| formula | space group | case | measured | method | remark | result |
|---|---|---|---|---|---|---|
| RbLiSnF6 | P312 | neutral H interstitial, 27-atom cell | - | r2SCAN meta-GGA | doubtful: two programs disagree under PBEsol | maximum site-projected spin moment 0.158 μB |
| hydrophilite (calcium chloride) | - | conduction-band electrons | - | HSE06+SOC | - | S (900 K, doping 1e+18 cm⁻³) -680 uV/K; S (900 K, doping 1e+19 cm⁻³) -483 uV/K; S (900 K, doping 1e+20 cm⁻³) -293 uV/K; S (900 K, doping 1e+21 cm⁻³) -147 uV/K |
| Mn2NbTa | No. 123 | - | - | r2SCAN meta-GGA | - | interband part of Im ε(ω) at a photon energy of 3 eV 29; interband part of Im ε(ω) at a photon energy of 5 eV 17 |
| C2Cl4N3P | No. 63 | P = 6 GPa | - | r2SCAN+D3(BJ) | without LO-TO splitting | highest-frequency Γ mode without LO–TO splitting 1576 cm^-1 |
| MgCeLi2Se4 | No. 10 | - | - | r2SCAN meta-GGA | - | rms displacement of Mg along the a axis at 298 K 0.131 Å; rms displacement of Mg along the b axis at 298 K 0.121 Å; r.m.s. amplitude of thermal vibration of Mg along the c-axis at T = 298 K 0.110 Å; rms displacement of Se along the a axis at 298 K 0.104 Å; rms displacement of Se along the b axis at 298 K 0.105 Å; r.m.s. amplitude of thermal vibration of Se along the c-axis at T = 298 K 0.103 Å |
| Al3CoY2 | No. 8 | - | - | PET-OMat-S (machine-learned potential) | - | incompressibility 80 GPa |
| Zn6PtIr | No. 69 | - | - | r2SCAN meta-GGA | - | resistivity–mean free path product along the worst axis 15.5 ×10⁻¹⁶ Ω m² |
| orthorhombic yttrium fluoride | - | - | formation enthalpy = -1718.8 kJ/mol (298 K) | HSEsol | - | formation enthalpy -4.38 eV per atom |
| Ni2AgRb3Cl9 | No. 164 | - | - | r2SCAN+U | - | atomic volume 24.2 Å³/atom |
| UPb2K2S6 | No. 12 | - | - | r2SCAN+rVV10 | - | formation enthalpy -1.20 eV per atom |
| zinc orthotellurate | No. 15 | - | - | r2SCAN meta-GGA | - | crystal density 6.07 g/cm³; cohesive energy per atom 3.85 eV per atom |
| CaBaPH | No. 160 | - | - | r2SCAN+rVV10 | - | formation enthalpy -0.95 eV per atom |
| Ga | Cmcm | - | Ga (Cmce): field gradient asymmetry = 0.171 (for Ga, at 285 K, by nuclear quadrupole resonance), quadrupole coupling = 21.648 MHz (for Ga, for ⁶⁹Ga, at 285 K, by nuclear quadrupole resonance) | r2SCAN meta-GGA | - | Vzz(Ga) 3.21 ×10²¹ V/m²; EFG asymmetry (Ga) 0.33; absolute value of the nuclear quadrupole coupling constant of gallium 13.3 MHz; highest-frequency Ga NQR line 6.76 MHz |
| ScTiAg4Al2 | P4/mmm | - | - | r2SCAN meta-GGA | - | unscreened intraband plasma energy 3.95 eV; lowest bulk plasmon energy 12.55 eV; αs (opaque sample) 50 %; VLT (10 nm film) 32 %; width of the hyperbolic frequency range 0.00 eV; avg. Im ε_inter for λ from 800 to 2500 nm 23 |
| Zn5Au4Mg | No. 12 | - | - | r2SCAN meta-GGA | - | volume-normalised absorption cross-section of a small spherical particle in water over 400–700 nm 10 μm²/μm³; volume-normalised absorption cross-section of a small spherical particle in water over 700–1350 nm 2.2 μm²/μm³ |
| PuAc3K4O8 | No. 166 | - | - | r2SCAN shifted to the HSE06 gap | - | refractive index n (λ → ∞) 1.85; clamped-ion dielectric permittivity ε(∞) 3.43; RI at 589 nm 1.90; double refraction at long wavelengths 0.105; double refraction for 589 nm light 0.134; optical absorption edge at 1 μm⁻¹ (direct transitions only) 2.58 eV |